Formula & Symmetry & Case & experiment & Theory & Result \\
\hline
Rb4HI2Cl & P2/m & - & - & r2SCAN+rVV10 & calculated smallest direct band-gap energy E$_g$,dir 4.10 eV; calculated SOC-corrected band gap 3.96 eV \\
CsLaP$_4$O$_{12}$ & P2$_1$ & geometry optimized with r2SCAN & - & CAM-B3LYP & calculated smallest direct band-gap energy E$_g$,dir 10.19 eV \\
CuGaSeS & Cc & - & CuGaSeS (I-42d): band gap 2.08 eV (experimental value quoted from Samanta), optical gap 1.92 eV (temperature not clearly stated, probably 77 K, absorption) & HSE06 & calculated smallest direct band-gap energy E$_g$,dir 1.74 eV; calculated SOC-corrected band gap 1.74 eV \\
gamma-cesium lead iodide & - & - & - & PBE0 & calculated smallest direct band-gap energy E$_g$,dir 2.96 eV \\
BiFe$_2$InO$_6$ & R3 & - & - & HSE06 & calculated smallest direct band-gap energy E$_g$,dir 2.79 eV; calculated SOC-corrected band gap 2.74 eV \\
Na$_5$TlF$_8$ & I$\bar{4}$ & - & - & HSE06 & calculated smallest direct band-gap energy E$_g$,dir 5.29 eV; calculated SOC-corrected band gap 5.29 eV; calculated smallest direct gap including spin–orbit coupling (SOC) 5.29 eV \\
TlAlF$_4$ (thallium tetrafluoroaluminate) & C2/c & - & TlAlF4 (tetragonal, P4/mmm): density 6.09 g/cm³ & PBE0 & calculated smallest direct band-gap energy E$_g$,dir 6.37 eV; theoretical density 6.00 g cm⁻³; E$_{compound}$ − E$_{competing}$ phases -12 meV atom⁻¹ \\
C$_{14}$H$_{12}$Cl$_4$Sn & C2/c & - & - & HSE06 & calculated smallest direct band-gap energy E$_g$,dir 4.04 eV; calculated SOC-corrected band gap 3.73 eV; calculated smallest direct gap including spin–orbit coupling (SOC) 4.05 eV \\
TiVCl4 & P2/c & - & - & HSE06 & calculated smallest direct band-gap energy E$_g$,dir 2.50 eV \\
AgAlPo$_2$ & I$\bar{4}$2d & - & - & HSE06+D3 & calculated smallest direct band-gap energy E$_g$,dir 0.72 eV; theoretical density 7.14 g cm⁻³ \\
C$_{18}$H$_{20}$Ag$_2$N$_4$O$_6$S$_2$ & P$\bar{1}$ & - & - & HSE06 & calculated smallest direct band-gap energy E$_g$,dir 3.65 eV; calculated SOC-corrected band gap 3.63 eV \\
Na$_2$NiP$_2$ & Cmcm & - & - & r²SCAN & calculated smallest direct band-gap energy E$_g$,dir 0.43 eV \\
Ca$_2$Al$_2$Sn$_2$O$_9$ & Pbcn & - & - & HSE06 & calculated smallest direct band-gap energy E$_g$,dir 4.84 eV \\
CuFeGaGeO$_6$ & Cm & - & - & r2SCAN+U+rVV10 & calculated smallest direct band-gap energy E$_g$,dir 2.14 eV \\
LuYS$_3$ & Cmcm & - & - & HSE06 & calculated smallest direct band-gap energy E$_g$,dir 2.02 eV; calculated SOC-corrected band gap 1.57 eV \\
LaAgSe$_2$ & P2$_1$/c & - & - & HSE06 & calculated smallest direct band-gap energy E$_g$,dir 1.75 eV; calculated SOC-corrected band gap 1.70 eV \\
C$_7$H$_6$FNS & P$\bar{1}$ & - & - & HSE06 & calculated smallest direct band-gap energy E$_g$,dir 3.20 eV; calculated SOC-corrected band gap 2.89 eV \\
ZnNiP$_2$O$_7$ & P2$_1$/c & - & - & r2SCAN+U & calculated smallest direct band-gap energy E$_g$,dir 4.32 eV \\
NaLa$_2$PaO$_6$ & R3 & - & - & HSE06 & calculated smallest direct band-gap energy E$_g$,dir 5.42 eV; calculated SOC-corrected band gap 5.16 eV; calculated smallest direct gap including spin–orbit coupling (SOC) 5.19 eV \\
SrTeO$_3$ (strontium tellurite) & R$\bar{3}$ & - & - & HSE06 & calculated smallest direct band-gap energy E$_g$,dir 5.09 eV; calculated SOC-corrected band gap 4.70 eV; calculated smallest direct gap including spin–orbit coupling (SOC) 5.08 eV \\
CsAmNb2O7 & Pmc21 & - & - & r²SCAN & calculated smallest direct band-gap energy E$_g$,dir 0.73 eV; calculated SOC-corrected band gap 0.47 eV \\
SrSnOTe & Pbcm & - & - & HSE06 & calculated smallest direct band-gap energy E$_g$,dir 1.77 eV; calculated SOC-corrected band gap 1.58 eV; calculated smallest direct gap including spin–orbit coupling (SOC) 1.58 eV \\
ZnGeSb$_2$ & Pna2$_1$ & - & - & HSE06 & calculated smallest direct band-gap energy E$_g$,dir 0.60 eV; calculated SOC-corrected band gap 0.33 eV \\
orthorhombic bismuth tantalate & - & - & BiTaO4 (P-1): band gap 2.77 eV (powder, UV-visible diffuse reflectance); BiTaO4 (phase not stated): density 9.149 g/cm³ (from XRD lattice parameters) & HSE06 & calculated smallest direct band-gap energy E$_g$,dir 4.57 eV; theoretical density 9.04 g cm⁻³; E$_{compound}$ − E$_{competing}$ phases -34 meV atom⁻¹ \\
MgNiCm$_2$O$_6$ & R$\bar{3}$ & - & - & HSE06 & calculated smallest direct band-gap energy E$_g$,dir 2.97 eV; calculated SOC-corrected band gap 2.24 eV \\
RbTl$_2$PaF$_8$ & I$\bar{4}$m2 & - & - & HSE06 & calculated smallest direct band-gap energy E$_g$,dir 4.90 eV; calculated SOC-corrected band gap 4.63 eV; calculated smallest direct gap including spin–orbit coupling (SOC) 4.70 eV \\
LiRaBS$_3$ & P2$_1$/c & - & - & r²SCAN & calculated smallest direct band-gap energy E$_g$,dir 2.62 eV; calculated SOC-corrected band gap 2.63 eV \\
HgRh(SO4)2 & P-1 & - & - & r²SCAN & calculated smallest direct band-gap energy E$_g$,dir 0.76 eV; calculated SOC-corrected band gap 0.65 eV \\
CaSnSiS4 & P21/m & - & - & r2SCAN+rVV10 & calculated smallest direct band-gap energy E$_g$,dir 2.20 eV; calculated SOC-corrected band gap 2.11 eV \\
K3Ni2Cl7 & I4/mmm & - & - & r2SCAN+U & calculated smallest direct band-gap energy E$_g$,dir 2.87 eV \\
Ba$_2$V$_3$O$_9$ & P2$_1$ & - & - & HSE06 & calculated smallest direct band-gap energy E$_g$,dir 3.26 eV \\
C6H6LiNO4 & P21/c, monoclinic & - & - & HSE06 & calculated smallest direct band-gap energy E$_g$,dir 3.95 eV; calculated SOC-corrected band gap 3.82 eV \\